Formula	Symmetry	Case	Theory	Remark	Result	experiment
AgAl2CuTe4	I-4	temperature: 600 K	r2SCAN+rVV10	-	frequency below which heat is carried (50%) 24 cm-1; frequency below which heat is carried (90%) 77 cm-1	-
AgCrP2S6 (silver chromium thiophosphate)	P2/c	(1 0 0) face, S-terminated, with 2 S beneath, from the bulk band edges	r2SCAN+rVV10	-	surface ionization energy 6.15 eV	-
Mn6NO	R-3	-	DFT-PBEsol	not the ground state; doubtful	elastic constant C33 396.6 GPa; elastic constant C44 93.49 GPa; Poisson's ratio (Hill average) 0.342; longitudinal speed of sound in a polycrystal 7.405 km/s; transverse speed of sound in a polycrystal 3.629 km/s; elastic Debye temperature 575.4 K	-
NaInI4 (sodium tetraiodoindate)	P21/c	-	r2SCAN+rVV10	-	electron density of states mass 1.4 m_e; effective density of conduction states at 300 K 4e+19 per cm³; distance to the next conduction band 0.00 eV; hole mass 2.4 m_e; hole density of states mass 3.1 m_e; effective density of valence states at 300 K 1.3e+20 per cm³	-
Ba2Cu3O4Cl2	I4/mmm	-	r2SCANh	-	lattice constant a 5.491 Å; lattice constant c 14.098 Å	a = 5.517, c = 13.808 Å (diffraction)
orthorhombic ZnGeN2 (010)/orthorhombic BaCO3 (101)	-	-	r2SCAN+rVV10	-	work of separation 0.79 J/m²; shortest distance across 1.95 Å; interface dipole 2.19 eV	-
Ge2O7Ta2	Cmc21	valence-band holes	r2SCAN + spin-orbit coupling	-	Seebeck coefficient at 900 K (doping 1e+18 per cm³) 749 μV/K; Seebeck coefficient at 900 K (doping 1e+19 per cm³) 551 μV/K; Seebeck coefficient at 900 K (doping 1e+20 per cm³) 355 μV/K; Seebeck coefficient at 900 K (doping 1e+21 per cm³) 177 μV/K	-
BaAgAs	P63/mmc	Se on As's site	DFT-HSE06	-	transition level above valence band (+1/0) 0.69 eV; transition level below conduction band (+1/0) 0.00 eV	-